Simulation summary

LDA run on ScAu2NiB (space group P4/mmm) finished: volume = 14 Å³ per atom
BLYP run on TiGeO4 (space group Cmmm), -0.75% uniaxial strain along [001] finished: volume = 11 Å³ per atom
PET-OMAD-S (machine-learned potential) run on hexagonal InKO₂ (space group P6₃/mmc) finished: volume = 14 Å³ per atom
PET-OMAD-S (machine-learned potential) run on wolframite InO₄Ta (space group P2/c) finished: volume = 12 Å³ per atom; vs expt.: volume = 11.98 Å³/atom (diffraction)